filled skutterudite EuRu₄Sb₁₂ by r2SCAN meta-GGA → compression modulus 101 GPa
orthorhombic intermetallic Ca₃Ir₂Ga₃ (Pnma, orthorhombic) by r2SCAN meta-GGA → ⟨q_Bader⟩(Ca) 1.37 e, ⟨q_Bader⟩(Ir) -1.78 e, ⟨q_Bader⟩(Ga) -0.19 e
tetragonal LaRhC₂ (lanthanum rhodium carbide) (P4₁, tetragonal) by r2SCAN with spin–orbit coupling (remark: The undoped crystal's own electrons and holes change the coefficient by 10 μV/K or more up to 10²⁰ per cm³ at 300 K, up to 10²⁰ at 600 K and up to 10²¹ at 900 K, and the second set's often at heavier doping and lower temperature too. Those values hang on the gap, and on giving electrons and holes the same relaxation time. r2SCAN can close a real gap. HSE06 gives these bands a gap of 0.19 eV) → intrinsic thermopower at 300 K with a scattering rate proportional to the density of states 24 uV/K, intrinsic thermopower at 600 K with a scattering rate proportional to the density of states 55 uV/K, intrinsic thermopower at 900 K with a scattering rate proportional to the density of states 64 uV/K
Hf₂Si₂N₂O₅ glass, point defect O_N by HSE06 hybrid DFT (remark: this method missed its lab check in oxides; a learned potential made the glass; only 3 of 6 sites gave a value) → std. dev. over sites, vertical level vs. VBM, 0 → +1 0.38 eV
orthorhombic Sr₂Mn₂O₄Se (Pnma, orthorhombic) by r2SCAN meta-GGA → stiffness coefficient c11 122 GPa, stiffness coefficient c12 37.8 GPa, stiffness coefficient c13 65.2 GPa, stiffness coefficient c22 145 GPa, stiffness coefficient c23 43.8 GPa, stiffness coefficient c33 118 GPa
rhombohedral Fe₃O₂(O₂)₃ (R3̄m, rhombohedral) by r2SCAN+U → electronic DOS at the Fermi energy 0.058 per eV per atom
tetragonal Al₂TeSe₄ (I4/m, tetragonal) by GGA-PBEsol → compression modulus 24 GPa
Pt3S5Se (R3), on the lattice of Mo3S5Se by HSE06 hybrid DFT → calculated Eg (direct) 1.577 eV
hexagonal KNb₂AsS₂ (P6̄m2, hexagonal) by r2SCAN+rVV10 → V/N 19 A^3/atom
phenakite-type BeP₂N₄ by r2SCAN meta-GGA → rms vibrational amplitude of beryllium along a single axis at T = 0 K 0.057 Å, rms vibrational amplitude of phosphorus along a single axis at T = 0 K 0.035 Å, rms vibrational amplitude of nitrogen along a single axis at T = 0 K 0.048 Å
marcasite-type OsP₂ (Pnnm, orthorhombic) by HSE06 hybrid DFT → length of lattice vector a 5.085 Å, b-axis lattice constant 5.890 Å, lattice constant c 2.911 Å; vs measured: a = 5.101, b = 5.902, c = 2.918 Å (on the paper's own axes)
orthorhombic CaTiO₃, Ca 2p core level, reference: calcium, in space group 225 by r2SCAN meta-GGA → electron binding energy with the valence band edge Ev taken as zero 343.72 eV, core-level shift -2.48 eV, initial-state CLS -4.80 eV, final-state relaxation component of ΔBE 2.32 eV
monoclinic C₄H₃FeO₄P (Cc, monoclinic) by HSE06+D3 (remark: doubtful) → effective mass of electrons 3.40 m₀
monoclinic Cu₂ZrSeS₂ (Cm, monoclinic) by SG4 → ΔHf -0.8 eV/atom
rhombohedral MgBeZn₂Te₄ (magnesium beryllium zinc telluride) (R3m, rhombohedral) by LAK → hole eff. mass (directional harmonic avg.) 0.336 m₀
orthorhombic La₂Si₂O₇ (Pnma, orthorhombic) by r2SCAN meta-GGA → shear modulus G 46 GPa, Young's modulus E 120 GPa
gamma-Fe₂WO₆, transition: Néel by r2SCAN+U fit to orders → mean-field Néel temperature T_N from energy mapping 505 K, θCW (fit to energies of magnetic configurations) -448 K
Mo₅Si₃(110) grown on TeO₂(110) by r2SCAN+rVV10 (remark: this method failed a lab check: work of separation) → work of separation (WoS) 2.77 J m⁻²
monoclinic Hf₃N₄ (hafnium nitride) (C2/m, monoclinic), point defect V_N, Wyckoff position 4i (0.15, 0, 0.34) by DD-RSH-CAM (remark: further charges may be stable) → trap level Et − Ev (+3/+2) 1.38 eV, trap depth Ec − Et (+3/+2) 0.61 eV
orthorhombic intermetallic Ba₂SrBi₂ (Cmc2₁, orthorhombic) by r2SCAN+rVV10 → stiffness coefficient c11 49.9 GPa, stiffness coefficient c12 20.7 GPa, stiffness coefficient c13 20.0 GPa, stiffness coefficient c22 40.5 GPa, stiffness coefficient c23 17.4 GPa, stiffness coefficient c33 15.9 GPa
γ-Zn₃(PO₄)₂ (P2₁/c, monoclinic), electrons in the conduction band by r2SCAN with spin–orbit coupling → thermoelectric power (TEP) at 600 K with doping of 1e+18 per cubic centimetre -479 uV/K, thermoelectric power (TEP) at 600 K with doping of 1e+19 per cubic centimetre -284 uV/K, thermoelectric power (TEP) at 600 K with doping of 1e+20 per cubic centimetre -113 uV/K
Ba2RhZn (P63/mmc) by r2SCAN+rVV10 → cohesion energy 3.31 eV/atom, ρ 5.09 g/cm3
Cd3Zn5S4Se4 (P3m1), at 4 GPa by TASK → calculated Eg (direct) 2.308 eV
monoclinic RbHoBr₄ (rubidium holmium bromide) (C2/c, monoclinic) by r2SCAN+rVV10 → average Bader volume of Rb 28.8 Å^3, average Bader volume of Ho 15.5 Å^3, average Bader volume of Br 41.2 Å^3
cubic Co₂Al₃Si (cobalt aluminum silicide) (Fd3̄m, cubic), point defect Fe_Co, sublattice concentration 1/8 by r2SCAN meta-GGA → density of states within about 0.4 eV of the Fermi energy 0.312 states/eV per atom
tetragonal Ca₂Au₄SnGe₃ (calcium gold tin germanide) (P4̄m2, tetragonal) by r2SCAN meta-GGA → Ca 3d partial density of states at the Fermi level per eV per Ca atom 0.25, Au 5d partial density of states at the Fermi level per eV per Au atom 0.12, Sn 5s partial density of states at the Fermi level per eV per Sn atom 0.080, Sn 5p partial density of states at the Fermi level per eV per Sn atom 0.39, Ge 4s partial density of states at the Fermi level per eV per Ge atom 0.059, Ge 4p partial density of states at the Fermi level per eV per Ge atom 0.48
chalcopyrite BeSiAs₂, (102) surface by r2SCAN+rVV10 → surface energy 1.2 J m⁻²
orthorhombic intermetallic Ca₃Ag₂Zn (Cmmm, orthorhombic) by r2SCAN meta-GGA → silver 4d occupation number per atom 9.9, occupied Ag 4d band center relative to the Fermi level -4.97 eV, zinc 3d occupation number per atom 10, occupied Zn 3d band center relative to the Fermi level -7.22 eV
Cd3Be2STe4 (Cm), +3% shear strain between [010] and [100] by HISS → calculated band gap 2.3 eV
tetragonal intermetallic Li₂AgSn₂ (I4₁/amd, tetragonal), p-type transport by r2SCAN with spin–orbit coupling (remark: The undoped crystal's own electrons and holes change the coefficient by 10 μV/K or more up to 10²¹ per cm³ at 300 K, up to 10²¹ at 600 K and up to 10²¹ at 900 K, and the second set's often at heavier doping and lower temperature too. Those values hang on the overlap, and on giving electrons and holes the same relaxation time. r2SCAN can close a real gap) → thermoelectric power (TEP) at 300 K with doping of 1e+20 per cubic centimetre 6 uV/K, thermoelectric power (TEP) at 300 K with doping of 1e+21 per cubic centimetre 5 uV/K
rhombohedral B₇NAs₆ (R3, rhombohedral) by GGA-PBEsol → ΔHf 0.0 eV/atom
Ba3Fe3TaSi2O14 (P321) by r2SCAN+U → net magnetic moment μ 0.2 μB per atom